DFT results

Compound  Symmetry  Case  lab value  Method  Result
AlZnRhNi  F-43m  -  -  r2SCAN  shear modulus μ 43.2 GPa; tensile modulus 120 GPa; ν 0.39; mass per unit volume 8.42 g/cm^3; inverse volume compressibility 189 GPa; universal anisotropy factor AU 17
TiBaSe3  Cc  -  TiBaSe3 (P31c): band gap 0.2 eV (lowest absorption edge in polarised infrared transmission)  HSE06  computed bandgap energy 0.6 eV
InZnAsSe  R3m  at a temperature of 300 K  -  r2SCAN+rVV10  50% quantile of the κL-weighted phonon frequency distribution for a 100 nm grain size 52 1/cm; 90% quantile of the κL-weighted phonon frequency distribution for a 100 nm grain size 117 1/cm
NbW3Fe8  P3m1  -  -  r2SCAN  modulus of the Fe atomic spin moment with SO coupling 2.63 μB; total spin moment (SOC included) 20.49 μB per formula unit
AlLi3Rb2O4  Ibam  -  -  r2SCAN  per-atom electron population of the occupied Rb(4p) states 5.9; Rb 4p-band center vs. VBM (occupied states) -10.03 eV; per-atom electron population of the occupied Al(3p) states 0.8; Al 3p-band center vs. VBM (occupied states) -2.36 eV; per-atom electron population of the occupied O(2p) states 5.4; O 2p-band center vs. VBM (occupied states) -1.36 eV
Np2ScNa3S6  C2/m  -  -  r2SCAN  scandium site moment 0.07 μB; neptunium site moment 3.61 μB
Rb6Au4BrCl  I4/mmm  -  -  MACE-MPA-0 (machine-learned potential)  volume 35 Å³/atom
CdReO4F  C2/m  -  -  r2SCAN  electric field gradient (EFG) Vzz at cadmium nuclei -6.08 ×10²¹ V/m²; asymmetry parameter η of the Cd EFG tensor 0.44; electric field gradient (EFG) Vzz at rhenium nuclei 8.99 ×10²¹ V/m²; asymmetry parameter η of the Re EFG tensor 0.02; size of the Re NMR quadrupolar coupling CQ 422 MHz; maximum rhenium nuclear quadrupole resonance (NQR) frequency 127 MHz